When Al2 Cu1 Ti1 (space group P3m1, no. 156) is calculated with r²SCAN, the average volume per atom is 15.0 A^3/atom. When Lu1 Ni2 Sb2 Y1 (space group P-4m2, no. 115) is calculated with PET-OMAD-S (machine-learned potential), the average volume per atom is 20.2 A^3/atom. When Sm3Hg5 (space group Cmcm) is calculated with GGA-PBEsol, the average volume per atom is 24.6 A^3/atom. As measured, SrHCl (P4/nmm) has a volume of 19.50 Å³/atom (diffraction). When strontium hydride chloride (space group P4/nmm, no. 129) is calculated with r²SCAN+D3, the average volume per atom is 19.2 A^3/atom. When Al1 Mg2 Pt3 (space group P4/mmm, no. 123) is calculated with GGA-PBE, the average volume per atom is 15.5 A^3/atom. We ran r²SCAN on Cu1 H2 Rb1 (space group C2/c, no. 15) and found that its average volume per atom is 17.4 A^3/atom. When LiI (Fm-3m) is measured, the volume is 27.00 Å³/atom (diffraction). We ran GGA-PBEsol on LiI (space group Fm-3m) and found that its average volume per atom is 25.7 A^3/atom. We ran r²SCAN+U+rVV10 on Br6 K1 Mn1 Ru1 (space group P312, no. 149) and found that its average volume per atom is 30.6 A^3/atom. Experiment gives P2O3 (P21/m) a volume of 16.60 Å³/atom (diffraction). We ran HSE on phosphorus trioxide (space group Fdd2, no. 43) and found that its average volume per atom is 18.6 A^3/atom. When Ga3 Ta5 (space group P6<sub>3</sub>/mcm, no. 193) is calculated with r²SCAN, the average volume per atom is 16.8 A^3/atom. We ran r²SCAN+D4 on C1 Cl3 N1 (space group P2<sub>1</sub>2<sub>1</sub>2<sub>1</sub>, no. 19) and found that its average volume per atom is 23.4 A^3/atom. We ran r²SCAN+rVV10 on Cd1 In7 Rb1 (space group P4/mmm, no. 123) and found that its average volume per atom is 28.2 A^3/atom. We ran r²SCAN on B1 C3 Re6 (space group P-6m2, no. 187) and found that its average volume per atom is 11.0 A^3/atom. When F6 K1 Rb1 Zn2 (space group Fm-3m, no. 225) is calculated with PET-MAD-S 1.6 (machine-learned potential), the average volume per atom is 13.5 A^3/atom. When Al3 Ir1 (space group P6<sub>3</sub>/mmc, no. 194) (-3% biaxial strain in the (0001) plane) is calculated with RPBE, the average volume per atom is 15.0 A^3/atom. We ran GGA-PBEsol on Hf3GeN (space group Cmcm) and found that its average volume per atom is 15.8 A^3/atom. We ran r²SCAN on Nb3 Ru1 (space group Pm-3n, no. 223) and found that its average volume per atom is 17.0 A^3/atom. Experimentally, GeO2 (P42/mnm) has a volume of 9.20 Å³/atom (diffraction). We ran PBE+D3(BJ) on rutile germanium dioxide and found that its average volume per atom is 9.7 A^3/atom. When SbPO2F4 (space group P21) is calculated with r²SCAN+D4, the average volume per atom is 14.9 A^3/atom. In experiments on SrPdTl2 (Cmcm), the volume is 25.20 Å³/atom (273 K, diffraction). When SrPdTl2 (space group Cmcm) is calculated with r²SCAN+rVV10, the average volume per atom is 25.2 A^3/atom. When Os3 Ta3 V2 (space group C2, no. 5) is calculated with r²SCAN, the average volume per atom is 15.4 A^3/atom. We ran r²SCAN on Ir1 Ru1 (space group R-3m, no. 166) and found that its average volume per atom is 13.8 A^3/atom. We ran GGA-PBEsol on As1 Hf3 Se3 (space group P6<sub>3</sub>/m, no. 176) and found that its average volume per atom is 24.0 A^3/atom. When As1 Ca1 Cl1 O2 (space group P2<sub>1</sub>/m, no. 11) is calculated with r²SCAN, the average volume per atom is 17.9 A^3/atom. When U3SiB4 (space group Pmmm) is calculated with r²SCAN, the average volume per atom is 12.9 A^3/atom. When C1 Ge1 Si1 Sn1 (space group Pmm2, no. 25) (at 16 GPa) is calculated with PBE+D3, the average volume per atom is 16.1 A^3/atom. In experiments on LuAuSn (F-43m), the volume is 23.58 Å³/atom (diffraction). We ran r²SCAN on LuAuSn (space group F-43m) and found that its average volume per atom is 24.0 A^3/atom. When cubic calcium hexafluorozirconate is calculated with r²SCAN, the average volume per atom is 19.4 A^3/atom. We ran GGA-PBEsol on Hf1 O4 V1 (space group Pc, no. 7) (no spin) and found that its average volume per atom is 10.4 A^3/atom. As measured, RbCl (Fm-3m) at ambient pressure has a volume of 35.63 Å³/atom (diffraction). When B1 rubidium chloride (at 2 GPa) is calculated with GGA-PBEsol, the average volume per atom is 31.8 A^3/atom. We ran r²SCAN+U on Cl3 Fe1 Li1 (space group Amm2, no. 38) and found that its average volume per atom is 20.7 A^3/atom. Measurements on Mg2Si (Fm-3m) find a volume of 21.34 Å³/atom (diffraction). We ran r²SCAN on Mg2Si (space group Fm-3m) and found that its average volume per atom is 21.1 A^3/atom.